Simulation summary

Compound & Space group & Functional & Remark & Result & experiment \\
\hline
strontium palladium silicide SrPd$_2$Si$_2$ & Fddd & r²SCAN & - & energy above the hull (EAH) 74 meV/atom; atomization energy per atom 4.55 eV per atom; DOS at the Fermi level 0.50 per eV per atom; band value of the electronic specific heat coefficient 5.90 mJ/(mol K²); volumetric mass density 5.98 g/cc & - \\
V4SiTe8 & F-43m & r²SCAN+rVV10 & - & energy above the hull (EAH) 71 meV/atom; atomization energy per atom 3.87 eV per atom; DOS at the Fermi level 0.91 per eV per atom; band value of the electronic specific heat coefficient 28.1 mJ/(mol K²); volumetric mass density 6.16 g/cc; formation energy with SOC -0.431 eV per atom & - \\
SrV7O12 & C2/m & r²SCAN+U & - & energy above the hull (EAH) 108 meV/atom; DOS at the Fermi level 0.17 per eV per atom; band value of the electronic specific heat coefficient 8.2 mJ/(mol K²); volumetric mass density 5.06 g/cc & - \\
As2Se2S & C2/m & r²SCAN+rVV10 & - & molar heat capacity at constant volume at 50 K 44.5 J/(mol K); molar heat capacity at constant volume at 100 K 83.5 J/(mol K); molar heat capacity at constant volume at 200 K 110.5 J/(mol K); molar heat capacity at constant volume at 298 K 118.0 J/(mol K); molar heat capacity at constant volume at 600 K 123.0 J/(mol K); molar heat capacity at constant volume at 1000 K 124.0 J/(mol K) & - \\
TaMoW$_2$ intermetallic & Fm-3m & PET-OMAD-S (machine-learned potential) & - & wavenumber of the lowest-lying optical phonon at the Brillouin zone centre (negative if imaginary) 161.5 cm^-1; average linear thermal expansion coefficient at room temperature 5.141 10⁻⁶/K; Grüneisen parameter at room temperature 1.634; constant-pressure heat capacity (Cp) at room temperature 95.24 J/(mol K); entropy at 298.15 K 130.88 J/(mol K) & - \\
anti-CdI2-type Ti2O & P-3m1 & r²SCAN & - & S$_{vib}$(50 K) 1.2 J/(mol K); S$_{vib}$(100 K) 9.0 J/(mol K); S$_{vib}$(200 K) 33.9 J/(mol K); S$_{vib}$(298 K) 56.4 J/(mol K); S$_{vib}$(600 K) 103.2 J/(mol K); S$_{vib}$(1000 K) 140.4 J/(mol K) & - \\
UO$_2$(O$_2$)·4H$_2$O & C2/c & r²SCAN+rVV10 & - & molar heat capacity at constant volume at 50 K 41 J/(mol K); molar heat capacity at constant volume at 100 K 97 J/(mol K); molar heat capacity at constant volume at 200 K 172 J/(mol K); molar heat capacity at constant volume at 298 K 221 J/(mol K); molar heat capacity at constant volume at 600 K 299 J/(mol K); molar heat capacity at constant volume at 1000 K 343 J/(mol K) & - \\
rubidium strontium cerium sulfide Rb$_3$SrCe$_2$S$_6$ & C2/m & r²SCAN+rVV10 & - & energy above the hull (EAH) 0.0 meV/atom; atomization energy per atom 4.69 eV per atom; DOS at the Fermi level 0.90 per eV per atom; band value of the electronic specific heat coefficient 25.4 mJ/(mol K²); volumetric mass density 3.85 g/cc & - \\
Ru$_3$TiAl$_2$ intermetallic & P-3m1 & PET-OMAD-S (machine-learned potential) & - & average linear thermal expansion coefficient at room temperature 8.036 10⁻⁶/K; Grüneisen parameter at room temperature 1.761; constant-pressure heat capacity (Cp) at room temperature 136.50 J/(mol K); entropy at 298.15 K 157.50 J/(mol K) & - \\
nickel platinum silicide NiPt$_3$Si$_4$ & P2$_1$/m & r²SCAN & - & heat capacity C$_p$ at room temperature 184.0 J/(mol K); specific heat (300 K) 0.244 J/(g K); electronic specific heat C$_{el}$ 1.6 J/(mol K) & - \\
lithium niobium selenide LiNb$_2$Se$_4$ & P-3m1 & r²SCAN+rVV10, harmonic & - & maximum phonon frequency (r2SCAN) 317 cm^-1; S$_{vib}$(298 K, r2SCAN) 211.4 J/(mol K); r2SCAN+vdW most imaginary phonon frequency (negative, or 0 if there are no imaginary modes) 0 cm^-1 & - \\
titanium vanadium carbide Ti$_3$VC$_4$ & Cmmm & r²SCAN & - & S$_{vib}$(100 K) 14.4 J/(mol K); S$_{vib}$(200 K) 58.4 J/(mol K); S$_{vib}$(298 K) 104.8 J/(mol K); S$_{vib}$(600 K) 217.6 J/(mol K); S$_{vib}$(1000 K) 312.8 J/(mol K) & - \\
TiBr$_2$Cl & Amm2 & PBEsol+DMFT & - & Sommerfeld constant 16.100 mJ/(mol K²) & - \\
barium tantalum oxide Ba$_2$TaO$_4$ & I4/mmm & r²SCAN & - & S$_{vib}$(50 K) 17.5 J/(mol K); S$_{vib}$(100 K) 58.1 J/(mol K); S$_{vib}$(200 K) 130.2 J/(mol K); S$_{vib}$(298 K) 186.2 J/(mol K); S$_{vib}$(600 K) 297.5 J/(mol K); S$_{vib}$(1000 K) 384.3 J/(mol K) & - \\
CaNiCuAs2 & I-4m2 & r²SCAN & - & energy above the hull (EAH) 52 meV/atom; atomization energy per atom 3.91 eV per atom; DOS at the Fermi level 0.29 per eV per atom; band value of the electronic specific heat coefficient 3.45 mJ/(mol K²); volumetric mass density 6.14 g/cc & - \\
molybdenum tungsten oxide MoWO$_3$ & R3c & PBEsol+DMFT & - & Sommerfeld constant 0.810 mJ/(mol K²) & - \\
lanthanum platinum tin germanide La$_2$Pt$_3$SnGe$_4$ & P-4m2 & r²SCAN & - & energy above the hull (EAH) 52 meV/atom; atomization energy per atom 5.25 eV per atom; DOS at the Fermi level 0.29 per eV per atom; band value of the electronic specific heat coefficient 6.8 mJ/(mol K²); volumetric mass density 10.33 g/cc; formation energy with SOC -0.867 eV per atom & - \\
magnesium rhodium silicide Mg$_2$Rh$_3$Si & Cmmm & r²SCAN & - & energy above the hull (EAH) 0.0 meV/atom; atomization energy per atom 4.84 eV per atom; DOS at the Fermi level 0.21 per eV per atom; band value of the electronic specific heat coefficient 2.88 mJ/(mol K²); volumetric mass density 7.74 g/cc & - \\
ZrTaNb3 & Cmcm & r²SCAN & - & energy above the hull (EAH) 72 meV/atom; atomization energy per atom 6.52 eV per atom; DOS at the Fermi level 1.55 per eV per atom; band value of the electronic specific heat coefficient 18.30 mJ/(mol K²); volumetric mass density 9.69 g/cc; formation energy with SOC 0.067 eV per atom & - \\
RaCrAsO & P4/nmm & r²SCAN+rVV10 & - & energy above the hull (EAH) 393 meV/atom; atomization energy per atom 4.09 eV per atom; DOS at the Fermi level 0.60 per eV per atom; band value of the electronic specific heat coefficient 5.64 mJ/(mol K²); volumetric mass density 6.31 g/cc; formation energy with SOC -1.260 eV per atom & - \\
HfZr$_2$Fe$_2$Pd$_2$As$_4$ & Pm & r²SCAN & - & energy above the hull (EAH) 53 meV/atom; atomization energy per atom 5.01 eV per atom; DOS at the Fermi level 0.17 per eV per atom; band value of the electronic specific heat coefficient 4.4 mJ/(mol K²); volumetric mass density 8.50 g/cc; formation energy with SOC -0.762 eV per atom & - \\
lanthanum cobalt phosphide LaCo$_5$P$_3$ & Cmcm & r²SCAN & - & energy above the hull (EAH) 0.0 meV/atom; atomization energy per atom 4.91 eV per atom; DOS at the Fermi level 0.43 per eV per atom; band value of the electronic specific heat coefficient 9.09 mJ/(mol K²); volumetric mass density 7.42 g/cc & density 7.22 g/cm³ (X-ray density, X-ray diffraction) \\
La$_6$C$_2$NCl$_3$ & C2/m & r²SCAN & - & energy above the hull (EAH) 0.0 meV/atom; atomization energy per atom 5.43 eV per atom; DOS at the Fermi level 0.41 per eV per atom; band value of the electronic specific heat coefficient 11.6 mJ/(mol K²); volumetric mass density 5.86 g/cc & - \\
calcium copper oxide Ca$_2$CuO$_3$ & Immm & harmonic phonons in HSE06 (with PBEsol+U's Born charges) & - & vibrational entropy at 298 K (HSE06) 125.4 J/(mol K); lattice heat capacity at 298 K from HSE06 harmonic phonons 123.6 J/(mol K); ω$_{upper}$/ω$_{lower}$ of the lowest phonon gap (HSE06, 1 if none) 1.08; maximum HSE06 phonon frequency at Γ (no NAC) 675 cm^-1; largest imaginary phonon frequency (HSE06, given as negative, 0 if none) 0 cm^-1; lowest ω$_{opt}$(Γ) from HSE06 (< 0 if imaginary) 147 cm^-1 & highest zone-centre phonon 670 cm⁻¹ (powder, FTIR transmission) \\
Al3InP2As2 & Pmm2 & PET-OMAD-S (machine-learned potential) & - & wavenumber of the lowest-lying optical phonon at the Brillouin zone centre (negative if imaginary) 59.17 cm^-1; average linear thermal expansion coefficient at room temperature 3.169 10⁻⁶/K; Grüneisen parameter at room temperature 0.421; constant-pressure heat capacity (Cp) at room temperature 175.76 J/(mol K); entropy at 298.15 K 222.32 J/(mol K) & - \\
SrPt$_2$Al$_5$ intermetallic & Immm & r²SCAN & - & energy above the hull (EAH) 15 meV/atom; atomization energy per atom 4.77 eV per atom; DOS at the Fermi level 0.28 per eV per atom; band value of the electronic specific heat coefficient 5.36 mJ/(mol K²); volumetric mass density 6.69 g/cc; formation energy with SOC -0.870 eV per atom & - \\
NiAl$_3$ intermetallic & Pmmm & PET-OMAD-S (machine-learned potential) & - & wavenumber of the lowest-lying optical phonon at the Brillouin zone centre (negative if imaginary) 156.8 cm^-1; average linear thermal expansion coefficient at room temperature 20.32 10⁻⁶/K; Grüneisen parameter at room temperature 2.622; constant-pressure heat capacity (Cp) at room temperature 93.76 J/(mol K); entropy at 298.15 K 107.08 J/(mol K) & NiAl3 (orthorhombic, Pnma): standard entropy 110.7 J/(mol K) (298 K) \\
PtAgBi intermetallic & F-43m & r²SCAN & - & energy above the hull (EAH) 85 meV/atom; atomization energy per atom 3.71 eV per atom; DOS at the Fermi level 0.39 per eV per atom; band value of the electronic specific heat coefficient 2.79 mJ/(mol K²); volumetric mass density 12.54 g/cc; formation energy with SOC -0.005 eV per atom & - \\
MgSiO$_3$ & R32 & r²SCAN & - & wavenumber of the lowest-lying optical phonon at the Brillouin zone centre (negative if imaginary) 235.7 cm^-1; average linear thermal expansion coefficient at room temperature 6.088 10⁻⁶/K; CTE perpendicular to c at room temperature 6.531 10⁻⁶/K; linear expansion coefficient α$_{∥c}$ at room temperature 5.202 10⁻⁶/K; Grüneisen parameter at room temperature 1.384; constant-pressure heat capacity (Cp) at room temperature 78.95 J/(mol K) & MgSiO3 (Pbca): linear thermal expansion coefficient 9.6 10⁻⁶/K (along c, 293 K, diffraction); MgSiO3 (enstatite, Pbca): Grüneisen parameter 1.23 (300 K); MgSiO3 (phase not stated): linear thermal expansion coefficient 7.8 10⁻⁶/K (ceramic), linear thermal expansion coefficient 12 10⁻⁶/K; MgSiO3 (pyroxene): heat capacity 19.62 cal/(mol K) (300 K) \\
glassy 30Li$_2$O-70GeO$_2$ (mol%) & - & r²SCAN+rVV10 & a learned potential made the glass & vibrational entropy at 300 K 2.16 k_B per atom; zero-point energy per atom 76.7 meV/atom & - \\
lanthanum thorium protactinium nitride La$_3$ThPa$_2$N$_6$ & C2/m & r²SCAN & - & energy above the hull (EAH) 0.0 meV/atom; atomization energy per atom 6.68 eV per atom; DOS at the Fermi level 0.36 per eV per atom; band value of the electronic specific heat coefficient 10.2 mJ/(mol K²); volumetric mass density 9.70 g/cc; formation energy with SOC -1.755 eV per atom & - \\
Co4Rh5Zn & P4/mmm & PBEsol+DMFT & - & Sommerfeld constant 94.08 mJ/(mol K²) & - \\